compound & space group & system & method & result & experiment \\
\hline
Sc$_2$MoB$_6$ & P6/mmm, no. 191 & - & PET-OMAD-S (machine-learned potential) & wavenumber of the lowest-lying optical phonon at the Brillouin zone centre (negative if imaginary) 245.6 cm⁻¹; directionally averaged linear coefficient of thermal expansion (CTE) at 300 K 7.344 ×10⁻⁶ K⁻¹; Grüneisen parameter at 300 K 1.606; constant-pressure heat capacity at 300 K 144.18 J/(mol K); standard entropy at 298.15 K 102.69 J/(mol K) & - \\
Zr$_2$N$_2$O & I4/mmm, no. 139 & - & PET-OMAD-S (machine-learned potential) & wavenumber of the lowest-lying optical phonon at the Brillouin zone centre (negative if imaginary) 168.1 cm⁻¹; directionally averaged linear coefficient of thermal expansion (CTE) at 300 K 0.607 ×10⁻⁶ K⁻¹; Grüneisen parameter at 300 K 0.154; constant-pressure heat capacity at 300 K 94.05 J/(mol K); standard entropy at 298.15 K 95.95 J/(mol K) & - \\
ordered Ga$_{0.25}$In$_{0.5}$Al$_{0.25}$N & I$\bar{4}$, no. 82 & - & PET-OMAD-S (machine-learned potential) & wavenumber of the lowest-lying optical phonon at the Brillouin zone centre (negative if imaginary) 127.9 cm⁻¹; directionally averaged linear coefficient of thermal expansion (CTE) at 300 K 3.681 ×10⁻⁶ K⁻¹; Grüneisen parameter at 300 K 0.751; constant-pressure heat capacity at 300 K 36.60 J/(mol K); standard entropy at 298.15 K 36.72 J/(mol K) & - \\
MgY$_3$O & Pm$\bar{3}$m, no. 221 & - & DFT (PBEsol) & wavenumber of the lowest-lying optical phonon at the Brillouin zone centre (negative if imaginary) 128.7 cm⁻¹; directionally averaged linear coefficient of thermal expansion (CTE) at 300 K 11.12 ×10⁻⁶ K⁻¹; Grüneisen parameter at 300 K 1.373; constant-pressure heat capacity at 300 K 119.15 J/(mol K); standard entropy at 298.15 K 158.80 J/(mol K) & - \\
Al$_3$AsSb$_2$ & P$\bar{3}$m1, no. 164 & - & DFT (PBEsol) & wavenumber of the lowest-lying optical phonon at the Brillouin zone centre (negative if imaginary) 75.25 cm⁻¹; directionally averaged linear coefficient of thermal expansion (CTE) at 300 K 15.90 ×10⁻⁶ K⁻¹; Grüneisen parameter at 300 K 1.878; constant-pressure heat capacity at 300 K 148.14 J/(mol K); standard entropy at 298.15 K 225.72 J/(mol K) & - \\
delta′-NbN & P63/mmc & at 10 GPa & PET-OMAD-S (machine-learned potential) & wavenumber of the lowest-lying optical phonon at the Brillouin zone centre (negative if imaginary) 198.3 cm⁻¹; directionally averaged linear coefficient of thermal expansion (CTE) at 300 K 5.346 ×10⁻⁶ K⁻¹; linear thermal expansivity normal to the c-axis at 300 K 7.333 ×10⁻⁶ K⁻¹; c-axis coefficient of thermal expansion (CTE) at 300 K 1.371 ×10⁻⁶ K⁻¹; Grüneisen parameter at 300 K 1.832; constant-pressure heat capacity at 300 K 36.48 J/(mol K) & NbN (cubic, Fm-3m) at ambient pressure: linear thermal expansion coefficient 10.1 10⁻⁶/K (293 to 1273 K); NbN (phase not stated) at ambient pressure: linear thermal expansion coefficient 10.1 10⁻⁶/K (293 to 543 K); NbN (θ) at ambient pressure: heat capacity 37.5 J/(mol K) (298.15 K) \\
Sr$_2$FeH$_6$ & Fm$\bar{3}$m, no. 225 & - & PET-OMAD-S (machine-learned potential) & wavenumber of the lowest-lying optical phonon at the Brillouin zone centre (negative if imaginary) 132.1 cm⁻¹; directionally averaged linear coefficient of thermal expansion (CTE) at 300 K 11.44 ×10⁻⁶ K⁻¹; Grüneisen parameter at 300 K 0.902; constant-pressure heat capacity at 300 K 111.78 J/(mol K); standard entropy at 298.15 K 124.38 J/(mol K) & - \\
hcp Pb & - & initial structure: hcp & PET-OMAD-S (machine-learned potential) & wavenumber of the lowest-lying optical phonon at the Brillouin zone centre (negative if imaginary) 20.88 cm⁻¹; directionally averaged linear coefficient of thermal expansion (CTE) at 300 K 34.89 ×10⁻⁶ K⁻¹; linear thermal expansivity normal to the c-axis at 300 K 36.06 ×10⁻⁶ K⁻¹; c-axis coefficient of thermal expansion (CTE) at 300 K 32.56 ×10⁻⁶ K⁻¹; Grüneisen parameter at 300 K 3.008; constant-pressure heat capacity at 300 K 27.19 J/(mol K) & Pb (Fm-3m): Grüneisen parameter 2.65 (298 K, from compiled expansion); Pb (fcc, Fm-3m): linear thermal expansion coefficient 29.1 10⁻⁶/K (293 to 373 K, mean coefficient), linear thermal expansion coefficient 28.9 10⁻⁶/K (298 K), linear thermal expansion coefficient 29.3 10⁻⁶/K (293 K), heat capacity 26 J/(mol K) \\
MoAs$_2$ & C2/m, no. 12 & initialized in the C2/m phase & PET-OMAD-S (machine-learned potential) & wavenumber of the lowest-lying optical phonon at the Brillouin zone centre (negative if imaginary) 138.6 cm⁻¹; directionally averaged linear coefficient of thermal expansion (CTE) at 300 K 9.419 ×10⁻⁶ K⁻¹; Grüneisen parameter at 300 K 1.727; constant-pressure heat capacity at 300 K 70.53 J/(mol K); standard entropy at 298.15 K 88.05 J/(mol K) & - \\
Sc$_6$Sn$_2$C & Fm$\bar{3}$m, no. 225 & - & DFT (PBEsol) & wavenumber of the lowest-lying optical phonon at the Brillouin zone centre (negative if imaginary) 105.0 cm⁻¹; directionally averaged linear coefficient of thermal expansion (CTE) at 300 K 10.40 ×10⁻⁶ K⁻¹; Grüneisen parameter at 300 K 1.325; constant-pressure heat capacity at 300 K 211.95 J/(mol K); standard entropy at 298.15 K 272.97 J/(mol K) & - \\
CdAlBiS & R3m & - & DFT (PBEsol) & wavenumber of the lowest-lying optical phonon at the Brillouin zone centre (negative if imaginary) 37.10 cm⁻¹; directionally averaged linear coefficient of thermal expansion (CTE) at 300 K 6.968 ×10⁻⁶ K⁻¹; Grüneisen parameter at 300 K 0.736; constant-pressure heat capacity at 300 K 93.00 J/(mol K); standard entropy at 298.15 K 151.44 J/(mol K) & - \\
NiCu$_2$In & P4/mmm, no. 123 & - & PET-OMAD-S (machine-learned potential) & wavenumber of the lowest-lying optical phonon at the Brillouin zone centre (negative if imaginary) 122.9 cm⁻¹; directionally averaged linear coefficient of thermal expansion (CTE) at 300 K 17.27 ×10⁻⁶ K⁻¹; Grüneisen parameter at 300 K 2.362; constant-pressure heat capacity at 300 K 98.76 J/(mol K); standard entropy at 298.15 K 141.92 J/(mol K) & - \\
BaSrGe & F$\bar{4}$3m, no. 216 & - & DFT (PBEsol) & wavenumber of the lowest-lying optical phonon at the Brillouin zone centre (negative if imaginary) 96.17 cm⁻¹; directionally averaged linear coefficient of thermal expansion (CTE) at 300 K 15.51 ×10⁻⁶ K⁻¹; Grüneisen parameter at 300 K 1.104; constant-pressure heat capacity at 300 K 74.82 J/(mol K); standard entropy at 298.15 K 146.58 J/(mol K) & - \\
MgScNO & P4/mmm & - & DFT (PBEsol) & wavenumber of the lowest-lying optical phonon at the Brillouin zone centre (negative if imaginary) 248.6 cm⁻¹; directionally averaged linear coefficient of thermal expansion (CTE) at 300 K 9.334 ×10⁻⁶ K⁻¹; linear thermal expansivity normal to the c-axis at 300 K 10.07 ×10⁻⁶ K⁻¹; c-axis coefficient of thermal expansion (CTE) at 300 K 7.867 ×10⁻⁶ K⁻¹; Grüneisen parameter at 300 K 1.720; constant-pressure heat capacity at 300 K 77.36 J/(mol K) & - \\
Mn$_3$Co & Pm$\bar{3}$m, no. 221 & - & PET-OMAD-S (machine-learned potential) & wavenumber of the lowest-lying optical phonon at the Brillouin zone centre (negative if imaginary) 131.7 cm⁻¹; directionally averaged linear coefficient of thermal expansion (CTE) at 300 K 11.37 ×10⁻⁶ K⁻¹; Grüneisen parameter at 300 K 2.580; constant-pressure heat capacity at 300 K 93.56 J/(mol K); standard entropy at 298.15 K 104.56 J/(mol K) & - \\
V3Cr & Fm-3m & - & DFT (r2SCAN) & wavenumber of the lowest-lying optical phonon at the Brillouin zone centre (negative if imaginary) 243.8 cm⁻¹; directionally averaged linear coefficient of thermal expansion (CTE) at 300 K 7.805 ×10⁻⁶ K⁻¹; Grüneisen parameter at 300 K 1.616; constant-pressure heat capacity at 300 K 95.72 J/(mol K); standard entropy at 298.15 K 108.56 J/(mol K) & - \\
B$_2$PBi & R3m, no. 160 & - & DFT (r2SCAN) & wavenumber of the lowest-lying optical phonon at the Brillouin zone centre (negative if imaginary) 131.7 cm⁻¹; directionally averaged linear coefficient of thermal expansion (CTE) at 300 K 5.433 ×10⁻⁶ K⁻¹; linear thermal expansivity normal to the c-axis at 300 K 5.834 ×10⁻⁶ K⁻¹; c-axis coefficient of thermal expansion (CTE) at 300 K 4.633 ×10⁻⁶ K⁻¹; Grüneisen parameter at 300 K 0.977; constant-pressure heat capacity at 300 K 72.08 J/(mol K) & - \\
ZrSnTe & P4/nmm, no. 129 & - & DFT (PBEsol) & wavenumber of the lowest-lying optical phonon at the Brillouin zone centre (negative if imaginary) 80.41 cm⁻¹; directionally averaged linear coefficient of thermal expansion (CTE) at 300 K 10.29 ×10⁻⁶ K⁻¹; linear thermal expansivity normal to the c-axis at 300 K 11.10 ×10⁻⁶ K⁻¹; c-axis coefficient of thermal expansion (CTE) at 300 K 8.675 ×10⁻⁶ K⁻¹; Grüneisen parameter at 300 K 1.698; constant-pressure heat capacity at 300 K 73.71 J/(mol K) & - \\
AlB$_3$P$_2$Sb$_2$ & Cmm2, no. 35 & - & DFT (PBEsol) & wavenumber of the lowest-lying optical phonon at the Brillouin zone centre (negative if imaginary) 97.09 cm⁻¹; constant-pressure heat capacity at 300 K 153.12 J/(mol K); standard entropy at 298.15 K 152.64 J/(mol K) & - \\
ordered Ge$_{0.75}$Si$_{0.25}$O$_2$ & Cmmm, no. 65 & - & DFT (PBEsol) & wavenumber of the lowest-lying optical phonon at the Brillouin zone centre (negative if imaginary) 167.6 cm⁻¹; directionally averaged linear coefficient of thermal expansion (CTE) at 300 K 5.180 ×10⁻⁶ K⁻¹; Grüneisen parameter at 300 K 1.217; constant-pressure heat capacity at 300 K 49.95 J/(mol K); standard entropy at 298.15 K 37.38 J/(mol K) & - \\
ordered In$_{0.75}$Ga$_{0.25}$Sb & I$\bar{4}$2m, no. 121 & - & PET-OMAD-S (machine-learned potential) & wavenumber of the lowest-lying optical phonon at the Brillouin zone centre (negative if imaginary) 40.12 cm⁻¹; directionally averaged linear coefficient of thermal expansion (CTE) at 300 K 5.685 ×10⁻⁶ K⁻¹; Grüneisen parameter at 300 K 0.603; constant-pressure heat capacity at 300 K 48.36 J/(mol K); standard entropy at 298.15 K 86.80 J/(mol K) & - \\
ordered CaSe$_{0.25}$Te$_{0.75}$ & Cmmm, no. 65 & - & PET-OMAD-S (machine-learned potential) & wavenumber of the lowest-lying optical phonon at the Brillouin zone centre (negative if imaginary) 57.99 cm⁻¹; directionally averaged linear coefficient of thermal expansion (CTE) at 300 K 16.36 ×10⁻⁶ K⁻¹; Grüneisen parameter at 300 K 1.485; constant-pressure heat capacity at 300 K 49.16 J/(mol K); standard entropy at 298.15 K 78.46 J/(mol K) & - \\
HfSnO4 & P21/m & - & PET-OMAD-S (machine-learned potential) & wavenumber of the lowest-lying optical phonon at the Brillouin zone centre (negative if imaginary) 75.36 cm⁻¹; directionally averaged linear coefficient of thermal expansion (CTE) at 300 K 9.463 ×10⁻⁶ K⁻¹; Grüneisen parameter at 300 K 1.551; constant-pressure heat capacity at 300 K 115.74 J/(mol K); standard entropy at 298.15 K 117.96 J/(mol K) & - \\
ordered InP$_{0.6}$As$_{0.4}$ & I$\bar{4}$m2, no. 119 & - & PET-OMAD-S (machine-learned potential) & wavenumber of the lowest-lying optical phonon at the Brillouin zone centre (negative if imaginary) 45.03 cm⁻¹; directionally averaged linear coefficient of thermal expansion (CTE) at 300 K 4.216 ×10⁻⁶ K⁻¹; Grüneisen parameter at 300 K 0.528; constant-pressure heat capacity at 300 K 46.32 J/(mol K); standard entropy at 298.15 K 71.56 J/(mol K) & - \\
PtSe & P4$_2$/mmc, no. 131 & - & DFT (PBEsol) & wavenumber of the lowest-lying optical phonon at the Brillouin zone centre (negative if imaginary) 90.21 cm⁻¹; directionally averaged linear coefficient of thermal expansion (CTE) at 300 K 3.396 ×10⁻⁶ K⁻¹; Grüneisen parameter at 300 K 0.617; constant-pressure heat capacity at 300 K 46.92 J/(mol K); standard entropy at 298.15 K 70.62 J/(mol K) & - \\
Hf2MoPd & Fm-3m & - & DFT (PBEsol) & wavenumber of the lowest-lying optical phonon at the Brillouin zone centre (negative if imaginary) 149.2 cm⁻¹; directionally averaged linear coefficient of thermal expansion (CTE) at 300 K 7.642 ×10⁻⁶ K⁻¹; Grüneisen parameter at 300 K 1.763; constant-pressure heat capacity at 300 K 98.24 J/(mol K); standard entropy at 298.15 K 146.32 J/(mol K) & - \\
NiP2 & P21/c & - & DFT (r2SCAN) & wavenumber of the lowest-lying optical phonon at the Brillouin zone centre (negative if imaginary) 146.0 cm⁻¹; directionally averaged linear coefficient of thermal expansion (CTE) at 300 K 8.453 ×10⁻⁶ K⁻¹; Grüneisen parameter at 300 K 1.307; constant-pressure heat capacity at 300 K 63.57 J/(mol K); standard entropy at 298.15 K 64.11 J/(mol K) & NiP2 (C2/c): standard entropy 73.3 J/(mol K) (298 K); NiP2 (cubic pyrite type, Pa-3): heat capacity 66.96 J/(mol K) (ceramic, 303.64 K, calorimetry with 4He cooling) \\
HfSeTe & F$\bar{4}$3m, no. 216 & - & PET-OMAD-S (machine-learned potential) & wavenumber of the lowest-lying optical phonon at the Brillouin zone centre (negative if imaginary) 51.80 cm⁻¹; directionally averaged linear coefficient of thermal expansion (CTE) at 300 K 12.97 ×10⁻⁶ K⁻¹; Grüneisen parameter at 300 K 0.947; constant-pressure heat capacity at 300 K 73.35 J/(mol K); standard entropy at 298.15 K 126.63 J/(mol K) & - \\
CdAs$_2$ & Pna2$_1$, no. 33 & - & PET-OMAD-S (machine-learned potential) & wavenumber of the lowest-lying optical phonon at the Brillouin zone centre (negative if imaginary) 33.37 cm⁻¹; directionally averaged linear coefficient of thermal expansion (CTE) at 300 K 6.246 ×10⁻⁶ K⁻¹; Grüneisen parameter at 300 K 0.608; constant-pressure heat capacity at 300 K 71.52 J/(mol K); standard entropy at 298.15 K 119.73 J/(mol K) & - \\
ordered InP$_{0.25}$As$_{0.5}$Sb$_{0.25}$ & I$\bar{4}$, no. 82 & - & PET-OMAD-S (machine-learned potential) & wavenumber of the lowest-lying optical phonon at the Brillouin zone centre (negative if imaginary) 49.16 cm⁻¹; directionally averaged linear coefficient of thermal expansion (CTE) at 300 K 3.141 ×10⁻⁶ K⁻¹; Grüneisen parameter at 300 K 0.366; constant-pressure heat capacity at 300 K 47.34 J/(mol K); standard entropy at 298.15 K 77.68 J/(mol K) & - \\
CrSi & P213 & - & DFT (r2SCAN) & wavenumber of the lowest-lying optical phonon at the Brillouin zone centre (negative if imaginary) 163.8 cm⁻¹; directionally averaged linear coefficient of thermal expansion (CTE) at 300 K 7.412 ×10⁻⁶ K⁻¹; Grüneisen parameter at 300 K 1.647; constant-pressure heat capacity at 300 K 43.80 J/(mol K); standard entropy at 298.15 K 42.78 J/(mol K) & linear thermal expansion coefficient 11.3 10⁻⁶/K (cubic), heat capacity 45.2 J/(mol K) (B20, 298 K), standard entropy 44.8 J/(mol K) (B20, 298 K) \\
MgCd2S3 & I-4m2 & - & DFT (r2SCAN) & wavenumber of the lowest-lying optical phonon at the Brillouin zone centre (negative if imaginary) 51.61 cm⁻¹; directionally averaged linear coefficient of thermal expansion (CTE) at 300 K 4.204 ×10⁻⁶ K⁻¹; Grüneisen parameter at 300 K 0.497; constant-pressure heat capacity at 300 K 136.50 J/(mol K); standard entropy at 298.15 K 194.52 J/(mol K) & - \\